Crystal	Symmetry	Case	Method	Result	experiment
Pd4Pt3Cu4	C2/m, #12	-	DFT (LDA)	centre of the filled Cu d states -2.34 eV	-
Cs4Ni3PtO8	Amm2	-	DFT-r2SCAN	volume 22.6 Å³ per atom	-
GeSb2S4	R3m, #160	+0.75% (0001) biaxial strain	DFT (LDA)	energy relative to the unstrained cell 0.896 meV/atom; mean in-plane stress, positive in tension 0.840 GPa	-
Ra4Ba2Au3As3	P-3m1, #164	-	r2SCAN+rVV10	bulk modulus 39 GPa	-
HgZn2Se2Te	P3m1	-	DFT-PBE	volume 27.7 Å³ per atom	-
LiBaP	P6_3/mmc, #194	temperature: 300	Boltzmann equation in PET-MAD, on a structure that the potential relaxed and DFT didn't	mean lattice thermal conductivity at 300 K by the Boltzmann equation in a learned potential 3.57 W/(m K); lattice thermal conductivity in its best direction at 300 K by the Boltzmann equation in a learned potential 3.61 W/(m K); lattice thermal conductivity in its worst direction at 300 K by the Boltzmann equation in a learned potential 3.55 W/(m K); ratio of the best direction's lattice thermal conductivity to the worst's at 300 K by the Boltzmann equation in a learned potential 1.02; mean lattice thermal conductivity with one isotope of each element at 300 K by the Boltzmann equation in a learned potential 3.60 W/(m K); mean width of the phonons, as a share of their frequency, at 300 K by the Boltzmann equation in a learned potential 2.6 %	-
MgZn3O4	Cm, #8	-	DFT-PBEsol	hole mass (harmonic mean over directions) 0.634 m_e	-
rock salt zirconium nitride	-	+1.2% (001) biaxial strain	DFT-PBEsol	density of states within about 0.2 eV of the Fermi level 0.330 states/eV per atom; mean Fermi velocity 10.20 10⁵ m/s; Drude plasma energy (mean over directions) 8.759 eV; Drude plasma energy (in the basal plane) 8.700 eV; Drude plasma energy (along c) 8.875 eV; resistivity times mean free path, ρλ (mean over directions) 6.721 10⁻¹⁶ Ω m²	ZrN (Fm-3m): plasma energy = 8.08 eV (film, Drude-Lorentz fit to a published dielectric function), plasma energy = 8.07 eV (film, 295 K, Drude-Lorentz fit to published optical spectra), plasma energy = 7.66 eV (film, 295 K, Drude-Lorentz fit to published optical spectra)
LiCu3Be(BF4)F8	P1	-	r2SCAN+rVV10	magnetic moment 0.00 μB per atom	-
GdCo2B6	Immm, #71	-	DFT-r2SCAN	density 7.10 g/cm³; energy above competing phases 43 meV/atom; cohesive energy 6.07 eV/atom; states at Fermi level 0.28 per eV per atom	-
TiNbBe3Al	P6_3mc, #186	-	DFT-r2SCAN	density 4.34 g/cm³; energy above competing phases 29 meV/atom; states at Fermi level 0.44 per eV per atom	-
antimony trioxide (Sb2O3)	P2_1/m, #11	-	r2SCAN+rVV10	density 4.89 g/cm³; cohesive energy 4.21 eV/atom	Sb2O3 (phase not stated): cohesive energy = 4.0547 eV per atom (0 K); Sb2O3 (valentinite, Pccn): density = 5.7 g/cm³